Simulation summary

With r²SCAN+rVV10, we obtain for In32P31N (P-43m, cubic) a volume of 25.1 Å³/atom.
Calculations on A15 Ta3Au (Pm-3n) (+0.5% uniaxial strain along [001]) with PBEsol yield a volume of 17.4 Å³/atom. Experimentally, unstrained Ta3Au (Pm-3n) has a volume of 17.78 Å³/atom (diffraction).
Calculations on intermetallic TiNiPtAl (F-43m, cubic) with SOGGA11 yield a volume of 14.5 Å³/atom.
With GAM, we obtain for InGaSbP (P4/nmm, tetragonal) a volume of 26.8 Å³/atom.
With r2SCAN, we obtain for Al2CO (I-42d, tetragonal) a volume of 11.2 Å³/atom.
With r²SCAN+rVV10, we obtain for Ac2SbN (P4/nmm, tetragonal) a volume of 29.9 Å³/atom.
Calculations on TlVCl2F (P4/mmm, tetragonal) with r²SCAN+U yield a volume of 21.2 Å³/atom.
With r²SCAN+rVV10, we obtain for Sb4Se5S (P21/c) a volume of 27.5 Å³/atom.
Calculations on the calcium indium oxide CaIn2O4 (Pnma, orthorhombic) with r2SCAN yield a volume of 12.6 Å³/atom.
Calculations on intermetallic SrNiBi3 (Pmn21, orthorhombic) with r²SCAN+rVV10 yield a volume of 27.8 Å³/atom.
Calculations on the magnesium copper silicide MgCuSi (C2/m, monoclinic) with r2SCAN yield a volume of 15.3 Å³/atom.
With r2SCAN, we obtain for Mg16AuZn12 (Cm) a volume of 18.0 Å³/atom.
Calculations on C4Cl3CoO4Si (R3, rhombohedral) with rVV10 yield a volume of 18.7 Å³/atom.
Calculations on ScIn2S4 (Imma) with PET-MAD-S 1.6 (machine-learned potential) yield a volume of 23.6 Å³/atom.
With r2SCAN, we obtain for the titanium molybdenum germanide TiMo5Ge2 (P-4m2, tetragonal) (under 4 GPa) a volume of 14.8 Å³/atom.
Calculations on Zn2Sn3O8 (P63mc) with HSE06 yield a volume of 12.2 Å³/atom.
Calculations on intermetallic CuIr7 (Fm-3m, cubic) (-1% equibiaxial strain in (001)) with CHGNet 0.3.0 (machine-learned potential) yield a volume of 14.2 Å³/atom.
With HSE06, we obtain for CoSnCl5F (P1) a volume of 22.1 Å³/atom.
With r2SCAN, we obtain for HoRuGe (Pnma) a volume of 18.3 Å³/atom.
With r²SCAN+rVV10, we obtain for Bi4In9Ga3S24 (Pm) a volume of 23.5 Å³/atom.
With r2SCAN, we obtain for intermetallic Sc6PtCu5 (Cmmm, orthorhombic) a volume of 17.1 Å³/atom.
Calculations on the barium beryllium phosphide BaBe5P4 (I-4, tetragonal) with r2SCAN yield a volume of 15.3 Å³/atom.
With OFR2, we obtain for the cesium platinum hydride CsPtH2 (Cmcm, orthorhombic) a volume of 21.4 Å³/atom.
Calculations on intermetallic YPd2Al (P63/mmc, hexagonal) with PET-OMAD-S (machine-learned potential) yield a volume of 18.2 Å³/atom.
With PBEsol, we obtain for intermetallic WMo (Cmmm, orthorhombic) a volume of 15.5 Å³/atom.
Calculations on the thallium cerium tin sulfide Tl3Ce3SnS8 (R-3m, rhombohedral) with r²SCAN+rVV10 yield a volume of 28.8 Å³/atom.
With HSE06+D3, we obtain for PF3 (Ama2) (at 2 GPa) a volume of 15.2 Å³/atom.
With r2SCAN, we obtain for Li48TcO22N (Pm, monoclinic) a volume of 8.0 Å³/atom.
Calculations on Ga8P4As3Sb (P3m1) (+2% uniaxial strain along [11-20]) with r2SCAN yield a volume of 22.4 Å³/atom.
Calculations on Mo2GeSi3 (Cm) with r2SCAN yield a volume of 13.8 Å³/atom.
Calculations on the cesium gold arsenide CsAuAs (Cmce, orthorhombic) with r²SCAN+rVV10 yield a volume of 32.0 Å³/atom.
Calculations on C40 MoSi2 (-2.4% equibiaxial strain in (10-10)) with PET-OMat-S+D3(BJ) (machine-learned potential) yield a volume of 12.6 Å³/atom. In experiments on unstrained MoSi2 (I4/mmm), the volume is 13.42 Å³/atom (diffraction).